intermetallic Nb₂PtNi₃ (#25) by SCAN -> computed electronic band gap 0.00 eV
Cu16Fe8SnSi7Se32 (C2) by HSE -> computed electronic band gap 1.82 eV
SrRuO3 (Cmcm) by HSE -> computed electronic band gap 1.93 eV [measured: SrRuO3 (Pnma): band gap 0 eV (a metal, no gap)]
Bi₂Po₂S, free-standing 2D crystal, two layers, turned 180°, Po over Po by HSE06+D3 -> computed electronic band gap 0.85 eV
As₂S₂Se (#166), +1.5% biaxial strain in the (0001) plane, other dimensions held by r2SCAN+D3(BJ) -> computed electronic band gap 0.81 eV [measured: unstrained As2S2Se (amorphous): optical gap 2.1 eV]
magnesium chromium vanadium oxide (Mg₆CrVO₈) (#123) by HSE -> computed electronic band gap 1.21 eV
HoNi9In2 (P4/mbm) by r²SCAN (remark: 4f levels left out) -> computed electronic band gap 0.00 eV
SO3 (Ama2) by HSE -> computed electronic band gap 6.62 eV
lanthanum rhodium nitride (La₂RhN₃) (#71) by HSE -> computed electronic band gap 0.00 eV
Cs₂O₁₂TeW₃ (#173) by r2SCAN+rVV10 -> computed electronic band gap 3.16 eV
calcium cadmium tin oxide (CaCdSnO₄) (#74) by HSE -> computed electronic band gap 2.99 eV
Zn2STe (R3m) by HSE -> computed electronic band gap 1.27 eV [measured: ZnS0.5Te0.5 (alloy): band gap 2.36 eV]
intermetallic La₃Ag (#123) by LDA -> computed electronic band gap 0.00 eV
yttrium nickel selenide (Y₇NiSe₅) (#63) by r²SCAN -> computed electronic band gap 0.00 eV
geigerite (Mn₅(HAsO₄)₂(AsO₄)₂·10H₂O) by r2SCAN+U -> computed electronic band gap 2.68 eV
MgCrP2O7 (P-1) by r2SCAN+U -> computed electronic band gap 2.48 eV
AsGa₅PSb₃ (#44), on the lattice of Al5PAsSb3 by N12 -> computed electronic band gap 0.00 eV
intermetallic MnNi₃Ga₂ (#164), +1.5% biaxial strain in the (0001) plane, other dimensions held by HSE -> computed electronic band gap 0.00 eV
Hf2TiCrN4 (Cmmm) by HSE (remark: doubtful) -> computed electronic band gap 0.00 eV
yttrium iridium platinum germanide (YIrPtGe₂) (#129) by HSE -> computed electronic band gap 0.00 eV
La₅NO₂S₄ (#12) by r²SCAN -> computed electronic band gap 1.71 eV
C₂₄H₃₀N₄O₆P₂ (#2) by HSE -> computed electronic band gap 3.96 eV
bismuth titanium niobium oxide (BiTiNbO₆) (#163) by r²SCAN -> computed electronic band gap 2.02 eV
O₅SiSr₃ (#130) by HSE -> computed electronic band gap 5.56 eV
strontium calcium oxide (SrCa₅O₆) (#12) by HSE -> computed electronic band gap 5.19 eV
lanthanum tin germanide (La₄Sn₅Ge₂) (#10) by r²SCAN -> computed electronic band gap 0.00 eV
bismuth indium sulfide (Bi₃In₅S₁₂) (#12) by HSE -> computed electronic band gap 2.09 eV
tin silicide (SnSi₉) (#82), on the lattice of GeSi9 by B1WC -> computed electronic band gap 1.19 eV
AlGeN₃Sr (#4) by HSE -> computed electronic band gap 4.19 eV
intermetallic Ta₂NiAl₃ (#194) by HSE -> computed electronic band gap 0.00 eV
hafnium germanide (HfGe) (#62) by SCAN+rVV10 -> computed electronic band gap 0.00 eV [measured: band gap 0 eV (metallic, no gap)]
BrI₂Zr (#12) by r2SCAN+D4 -> computed electronic band gap 0.44 eV